First-principles data

1. Sc2GaC (P63/mmc, no. 194): PBE ΔE_f -0.54 eV atom⁻¹
2. Al3AsSb2 (I-4m2, no. 119): PET-OMat-S (machine-learned potential) ΔE_f -0.23 eV atom⁻¹
3. Sr9FeO10 (C2/m, no. 12): r2SCAN+U ΔE_f -2.86 eV atom⁻¹
4. Pt2CuAg (R-3m): r2SCAN ΔE_f -0.13 eV atom⁻¹
5. Ni3Sn (P63/mmc, no. 194): PBEsol ΔE_f -0.22 eV atom⁻¹; vs lab value: formation enthalpy = -93.8 kJ/mol, or -0.243 eV per atom
6. LiBiO2 (Iba2): r2SCAN ΔE_f -1.60 eV atom⁻¹
7. Zr3Fe4Ge4 (I4/mmm, no. 139): r2SCAN ΔE_f -0.51 eV atom⁻¹
8. Fe3NiAs2 (Pm, no. 6): r2SCAN ΔE_f -0.07 eV atom⁻¹